Computed values

KSr$_2$NpCl$_8$ (space group #47); HSE06; calculated bandgap 3.81 eV
Mn$_4$OF$_6$ (space group #137); HSE06; largest atom-resolved magnetic moment 4.19 μ_B; μ_0M_s 0.00 T; energy change from FM to the most stable non-FM ordering -31 meV per magnetic atom
chalcopyrite ZnSnP2 (space group I-42d), +2% biaxial strain in the (001) plane; B3LYP; calculated minimum direct band gap 1.718 eV; optical transition energy (median) 4.974 eV; vs expt.: unstrained ZnSnP2 (chalcopyrite, I-42d): band gap 1.66 eV (at Γ)
Pb$_8$S$_3$Se$_3$Te$_2$ (space group #6), neutral vacancy on the selenium sublattice (VSe) (site 1 of 3), 32-atom cell, from the pure elements; r2SCAN (remark: doubtful: the cells may differ in a second way, such as a distortion that only some of them made, so their differences needn't come from the stated change); formation energy E$_f$ 2.49 eV
K$_2$HgSnSe$_4$ (space group #121), at 2 GPa; LDA (VWN) (remark: doubtful: the result may owe much to the strain of another method's geometry); calculated bandgap 1.42 eV; vs expt.: K2HgSnSe4 (tetragonal) at ambient pressure: band gap 2.01 eV
CdZnTe2 (space group Cm); HSE06; cell volume per atom 32.0 Å³ per atom
Rb$_6$InP$_3$S$_{14}$ (space group #15), bromine atom occupying a sulfur lattice site (BrS), site 8f at 0.07 0.05 0.35, in the growth that favours it most; r²SCAN+rVV10 with HSE06 band edges; formation energy with the Fermi level at midgap 1.56 eV
MgIn6WO12 (space group P-1); r²SCAN+U; formation energy relative to the convex hull 57 meV per atom; mass per unit volume 7.17 g/cm³
BaCu$_8$As$_4$ (space group #87); r2SCAN; cell volume per atom 16.5 Å³ per atom; vs expt.: volume 16.69 Å³/atom (diffraction)
Ga$_6$AlN$_2$Sb$_5$ (space group #8); PBEsol; DOS within ~0.4 eV of E$_F$ 0.124 states/eV per atom
Ru(0001) on C(001) (diamond structure); r²SCAN+rVV10 (remark: this method failed its lab check); work of separation 4.09 J/m²; work of adhesion (lesser of the work of separation and twice the metal surface energy) 4.09 J/m²; contact angle 75 deg
HfMoO4 (space group I41/amd), (110) surface, 5.3 Å film; r2SCAN (remark: doubtful: two programs disagree under PBEsol); net magnetization 0.33 μ_B/atom